| compound | symmetry | case | theory | remark | result | lab value |
|---|---|---|---|---|---|---|
| VIrBe4 | F-43m | (311) surface | r2SCAN meta-GGA | - | E_surf 2.78 J/m^2 | - |
| NiMn3P4 | #6 | - | r2SCAN meta-GGA | - | single-crystal elastic constant C11 254 GPa; single-crystal elastic constant C12 42.0 GPa; single-crystal elastic constant C13 43.0 GPa; single-crystal elastic constant C22 205 GPa; single-crystal elastic constant C23 65.6 GPa; single-crystal elastic constant C33 253 GPa | - |
| Cs2KMoBr6 | Fm-3m | - | GGA-PBEsol | - | net magnetic moment μ 0.30 μ_B/atom | - |
| GaZnCo | #47 | - | r2SCAN meta-GGA | - | largest local spin moment inside an integration sphere 1.05 Bohr magnetons | - |
| Li3DyEr2Te6 | C2/m | - | r2SCAN+rVV10 | - | me* along a 0.36 m_0; me*[010] 0.36 m_0; me* (⊥ ab) 0.49 m_0 | - |
| Zn2Ir2SrB | #123 | - | r2SCAN meta-GGA | - | cell volume per atom 16.6 Å^3/atom | - |
| Os2GdCP | #63 | - | r2SCAN meta-GGA | - | electronic density of states at the Fermi level N(EF) 0.32 per eV per atom | - |
| Pmn2_1 Cu2MgSiSe4(010)/Fm-3m CdF2(111) stack | - | - | r2SCAN+rVV10 | - | work of separation 0.512 J/m^2; d_min (film–substrate) 2.17 angstrom; interface dipole (ID) 0.111 eV | - |
| InZn2Ti | #123 | - | r2SCAN meta-GGA | - | resistivity × MFP, worst axis 16.1 ×10⁻¹⁶ Ω m² | - |
| (010) lanthanum diantimonide surface | #14 | film thickness 14.5 Å | HISS | - | electron work function 3.80 eV | - |
| Mg2SrBaF8 | #82 | - | r2SCAN meta-GGA | - | electron polaron coupling constant α 5.62; mean LO phonon frequency ωLO 36 meV | - |
| Hf4In2Na3N8F | #164 | - | r2SCAN, harmonic | - | lowest Γ-point optical phonon frequency (r2SCAN, negative if imaginary) 27 cm⁻¹; highest q = 0 phonon frequency from the analytic part of the r2SCAN dynamical matrix 626 cm⁻¹; r2SCAN minimum phonon frequency ω_min over cell-doubling modes (< 0 if imaginary) 16 cm⁻¹; r²SCAN minimum phonon frequency (negative if imaginary, otherwise set to 0) 0 cm⁻¹; highest phonon frequency calculated with r2SCAN 679 cm⁻¹; r2SCAN phonon frequency averaged over all modes 314 cm⁻¹ | - |
| Al8MgY3 | #160 | - | r2SCAN meta-GGA | - | bare conduction-electron plasma energy Ep 3.28 eV; lowest unscreened intraband plasma energy over electric-field directions 2.87 eV; lowest plasmon energy ħω_pl 14.40 eV; plasmonic quality factor −ε1/ε2 at 633 nm 0.03; solar energy absorption of an opaque layer 37 %; T_vis of a 10 nm film 14 % | - |
| ordered Mg0.125Zn0.875O | #8 | - | r2SCAN meta-GGA | - | principal EFG component Vzz at the Mg site 0.28 ×10²¹ V/m²; asymmetry parameter of the electric field gradient at Mg 0.02; Mg NQCC (absolute value) 1.33 MHz; max. NQR freq. (Mg) 0.397 MHz | - |
| CuAsS | #166 | - | r2SCAN+rVV10 | - | single-crystal elastic constant C11 117 GPa; single-crystal elastic constant C12 54.6 GPa; single-crystal elastic constant C13 20.2 GPa; single-crystal elastic constant C33 47.6 GPa; single-crystal elastic constant C44 13.0 GPa; single-crystal elastic constant C14 1.4 GPa | - |
| W6Nb | #166 | - | GGA-PBEsol | - | theoretical electronic band gap 0.00 eV | - |
| Ag5RbSe3 | #125 | - | r2SCAN meta-GGA | - | CIELAB lightness L* 61; a* value -1; b* value -2; chroma in the CIE L*a*b* colour space 2 | - |
| ScAg3Au | Cm | - | r2SCAN meta-GGA | - | resistivity × MFP, worst axis 18.4 ×10⁻¹⁶ Ω m² | - |
| CsRbBr2F2 | I4mm | at 1 GPa | HSE06 hybrid DFT | - | theoretical smallest direct gap 3.912 eV | - |
| GeSe | Cmc21 | - | r2SCAN+D4 | - | theoretical electronic band gap 1.05 eV | GeSe (Pnma): band gap = 1.0 eV (single crystal, optical absorption) |
| TiIn2NiO6 | #146 | - | r2SCAN+U shifted to the HSE06 gap | - | refractive index perpendicular to the c axis at 589 nm 2.23; refractive index along the c axis at 589 nm 2.16 | - |
| Pd4SrBaSi2 | #187 | - | r2SCAN meta-GGA | - | single-crystal elastic constant C11 129 GPa; single-crystal elastic constant C12 79.0 GPa; single-crystal elastic constant C13 43.0 GPa; single-crystal elastic constant C33 99.8 GPa; single-crystal elastic constant C44 16.2 GPa | - |
| CuVO3 | Im-3 | -3% biaxial strain in the (001) plane | PBEsol+DMFT | - | highest long-lived on-site d-electron moment in the paramagnetic (PM) phase 0.604 Bohr magnetons; largest equal-time local magnetic moment of any d shell 1.529 Bohr magnetons; quasiparticle mass renormalisation 2.914 | - |
| Ca3MgO4 | Cmmm | Mg on Ca's site, site 4f at 0.25 0.25 0.5, in the growth that favours it most | r2SCAN with HSE06 band edges | - | ΔHf (EF = E_VBM + Eg/2) 0.16 eV | - |
| anti-ReO3 copper nitride | - | (110)-plane biaxial strain: -1.6% | DFT-LDA | - | strain energy per atom 4.295 meV per atom; average in-plane stress (tensile positive) -3.316 GPa | - |
| TiNi2Ru | P4/mmm | - | r2SCAN meta-GGA | - | net magnetic moment μ 0.31 μ_B/atom | - |
| P-3m1 SrZn2P2(0001) on P42/nmc HfO2(101) | - | - | r2SCAN+rVV10 with HSE06 band edges | - | valence-band offset (film minus the substrate) 3.55 eV; conduction-band offset (film minus the substrate) -1.31 eV | - |
| beta-Si3N4 | P63/m | O on N's site next to P on Si's site | HSE06 hybrid DFT | some electrons of O_N–P_Si(-4) may be the host's own; O_N–P_Si(-4) may not be converged | metastable (-4/-3) defect level above the top of the valence band 4.87 eV; metastable (-4/-3) defect level below the bottom of the conduction band 0.91 eV | - |
| Ga2InBa | #62 | - | r2SCAN meta-GGA | - | electron occupation of the 5p subshell per barium atom 5.9; DOS-weighted average of E − EF over occupied Ba 5p states -13.69 eV; electron occupation of the 5s subshell per indium atom 1.1; DOS-weighted average of E − EF over occupied In 5s states -5.52 eV; electron occupation of the 5p subshell per indium atom 2.1; DOS-weighted average of E − EF over occupied In 5p states -2.91 eV | - |
| Mg6S5Se | #21 | - | GGA-PBEsol | - | formation energy -1.38 eV/atom | - |
| ordered Hf0.75Zr0.25B | #8 | - | RPA@r2SCAN | - | formation energy -0.73 eV/atom | - |
| HfZr2RhAu2Al3 | Amm2 | - | r2SCAN meta-GGA | - | electron occupation of the 5d subshell per gold atom 9.4; DOS-weighted average of E − EF over occupied Au 5d states -5.70 eV; electron occupation of the 3p subshell per aluminum atom 2.5; DOS-weighted average of E − EF over occupied Al 3p states -3.11 eV | - |